r2SCAN+U gives TaMoO4 (Cmmm) a largest spin moment within a sphere of 1.72 μB.
DFT-HSE06 gives hexagonal Co3TeO8 (P63mc) a calculated least direct gap of 1.80 eV and a calculated band gap with spin-orbit coupling of 1.58 eV.
PET-OMat-S (machine-learned potential) predicts that zirconium sulfocarbide MAX phase (P63/mmc) (+3% biaxial strain in the (10-10) plane) has an energy relative to the unstrained cell of 27.66 meV/atom and a mean in-plane stress, positive in tension of 8.814 GPa.
PET-OMat-S (machine-learned potential) gives D022 tantalum trialuminide (-0.5% biaxial strain in the (100) plane) (remark: without LO-TO splitting) a highest zone-center phonon frequency of 350 cm-1.
r2SCAN+rVV10 predicts that monoclinic Rb2GeOSeS (C2/m) has an electron mass (at 11° from a) of 0.32 m_e, an electron mass (at 11° from the normal to the ab plane) of 0.40 m_e and an electron mass (along b) of 0.62 m_e.
MS2 predicts that monoclinic PbHfSiO5 (C2/c) (on the lattice of CaHfSiO5) has a hole mass (harmonic mean over directions) of 1.029 m_e.
r2SCAN+rVV10 predicts that a cubic PtSn2 (111)/orthorhombic Ca3Ti2O7 (100) junction (remark: this method failed a lab check: work of separation) has a work of separation of 0.80 J/m².
DFT-r2SCAN gives orthorhombic MgMn2Se3 (Immm) a bulk modulus of 70 GPa.
DFT-r2SCAN gives Ca3NiIn3Sn2 (P-62m) a permittivity at 633 nm (ε1) of -6.3 and a permittivity at 633 nm (ε2) of 25.
PET-MAD-S 1.6 (machine-learned potential) predicts that trigonal In5GaP4Sb2 (P3m1) has a lowest optical phonon at the zone centre (negative if imaginary) of 27.02 cm⁻¹, a mean lattice thermal conductivity at 300 K of 8.563 W/(m K), a lattice thermal conductivity across the c axis at 300 K of 9.824 W/(m K), a lattice thermal conductivity along the c axis at 300 K of 6.041 W/(m K) and a mean lattice thermal conductivity at 300 K with a single isotope of each element of 8.603 W/(m K).
DFT-r2SCAN gives triclinic AlPSeS3 (P1) (at 300 K) a frequency below which heat is carried in 100 nm grains (50%) of 63 cm-1 and a frequency below which heat is carried in 100 nm grains (90%) of 173 cm-1.
r2SCAN with HSE06 band edges predicts that a vacant calcium site (VCa) in triclinic Ca4TiN4 (P-1) (site 2i at 0.26 0.77 0.52, in the growth that favours it most) has a formation energy with Fermi level at valence band top (charge +1) of 3.71 eV, a formation energy with Fermi level at valence band top (charge -1) of 4.69 eV and a formation energy with Fermi level at valence band top (charge -2) of 5.41 eV.
DFT-r2SCAN gives ZrTiRh2Sb2 (Pm) a mean Bader charge (Zr) of 1.66 e, a mean Bader charge (Ti) of 1.48 e, a mean Bader charge (Rh) of -1.31 e and a mean Bader charge (Sb) of -0.25 e.
r2SCAN shifted to the HSE06 gap gives BaHgO2 (R-3m) an onset of direct absorption at 1 per μm of 4.09 eV, a calculated onset above band gap of 0.11 eV, an onset of direct absorption at 10 per μm of 4.55 eV, a direct absorption at 589 nm of 0.00 per μm and an efficiency of an ideal solar cell 0.5 μm thick by direct absorption of 0.0 %.
DFT-r2SCAN gives triclinic La2MgRhO6 (P-1) an electrons per atom (filled shells, O 2p) of 4.9 and a band centre from the Fermi level (filled shells, O 2p) of -3.26 eV.
HLE17 predicts that CaIrO3-type magnesium metagermanate (+2.25% uniaxial strain along [010], other dimensions held) has a calculated band gap of 3.1 eV. Measurements on unstrained MgGeO3 (Pbca) find an optical gap of 5.68 eV (polycrystal, 295 K, diffuse reflectance).
r2SCAN+rVV10 shifted to the HSE06 gap predicts that triclinic C10H8CoN2O6V2 (P-1) has an onset of direct absorption at 1 per μm of 3.22 eV, a calculated onset above band gap of 0.02 eV, an onset of direct absorption at 10 per μm of 3.87 eV, a direct absorption at 589 nm of 0.00 per μm and an efficiency of an ideal solar cell 0.5 μm thick by direct absorption of 2.7 %.
DFT-r2SCAN predicts that Sc4MnPt5 (P4/mmm) has a formation energy of -1.2 eV/atom.
r2SCAN+rVV10 gives the (111) orthorhombic Th4AuAs3 surface (Cmcm) a work function of 3.2 eV.
AM05 predicts that Au substituting for Ni in Zr5NiSb3 (P63/mcm) (1 in 4) (remark: doubtful: it includes the strain energy of another functional's geometry) has a substitution energy of -0.2 eV.
DFT-r2SCAN gives monoclinic Pd2Au3Al2 (C2/m) a quadrupole coupling size (Al) of 3.73 MHz and a highest NQR line (Al) of 1.03 MHz.
DFT-PBEsol gives a neutral vacant platinum site (VPt) in trigonal Mg3Y3Pt2Al (P31m) (54-atom cell) a density of states within about 0.4 eV of the Fermi level of 0.687 states/eV per atom.
r2SCAN+D3(BJ) predicts that monoclinic C3H5AuIN (P21/m) has a calculated band gap of 3.4 eV.
DFT-r2SCAN gives tetragonal Zr2MnGe2 (P4/mbm) a states at the Fermi level per eV per atom of its element (Zr 4d) of 0.89, a states at the Fermi level per eV per atom of its element (Mn 3d) of 0.93, a states at the Fermi level per eV per atom of its element (Ge 4s) of 0.006 and a states at the Fermi level per eV per atom of its element (Ge 4p) of 0.090.
DFT-r2SCAN gives monoclinic Gd11Y5O24 (C2) (at 300 K) a frequency below which heat is carried (50%) of 49 cm-1 and a frequency below which heat is carried (90%) of 97 cm-1.
DFT-PBEsol predicts that triclinic HfZn3AlGa2 (P1) has a density of states within about 0.4 eV of the Fermi level of 0.289 states/eV per atom and an energy relative to the C2/m order with 67% unlike pairs of 2.265 meV/atom.
DFT-r2SCAN gives KSbB2O6 (Cc) a bulk modulus of 62 GPa.
DFT-HSE06 gives monoclinic Mn3Cr3O8 (C2/m) a sizes of the largest moments within atomic spheres (Mn) of 3.99 μB and a sizes of the largest moments within atomic spheres (Cr) of 2.50 μB.
r2SCAN+rVV10 with HSE06 band edges predicts that a hexagonal WS2 (0001)/rhombohedral In6WO12 (0001) stack has a valence offset (film less substrate) of 2.41 eV and a conduction offset (film less substrate) of 0.19 eV.
DFT-HSE06 gives hydrogen replacing oxygen (HO) in non-crystalline O-Ta (28.6 at.% Ta, balance O) (remark: this method missed its lab check; a learned potential made the glass; only 3 of 6 sites gave a value) a standard deviation over sites of the vertical level above valence band (charge -1 to 0) of 0.82 eV.
SOGGA predicts that rhombohedral In3AlN4 (R3m) has a volume of 14 Å³/atom.
DFT-r2SCAN gives tetragonal TaRh8 (I4/mmm) a density of states within about 0.2 eV of the Fermi level of 1.057 states/eV per atom.